Task: estimate the r²SCAN+D3(BJ) result for La₂Se₂S in R3̄m, #166.
Answer: unit-cell parameter a 4.394 Å, c 28.48 Å, crystallographic density Dx 4.893 g cm⁻³, ⟨dNN⟩ 2.922 Å and Se–neighbour distance averaged over the 3 closest atoms 2.873 Å

Q: What does PBE0 give for Ni₃Sn₄ in C2/m, #12?
A: The unit-cell parameter a is 12.165 Å, the unit cell dimension b is 4.004 Å, the c is 5.216 Å and the unit cell parameter beta is 105.05 degrees.
In experiments on it, a = 12.214, b = 4.06, c = 5.219 Å (diffraction, on the paper's own axes).

Task: estimate the PBEsol result for AgGeBi₂Te₄ in P2/m, #10 (at 2 GPa).
Answer: unit-cell parameter a 7.509 Å, unit cell dimension b 4.235 Å, c 7.308 Å, crystallographic density Dx 8.379 g cm⁻³, ⟨dNN⟩ 2.964 Å and avg. NN distance at the Ge site (6 neighbors) 2.915 Å

Task: estimate the SCAN result for AgVO2(IO3)2 in Pccn.
Answer: unit-cell parameter a 10.643 Å, unit cell dimension b 17.661 Å and c 14.062 Å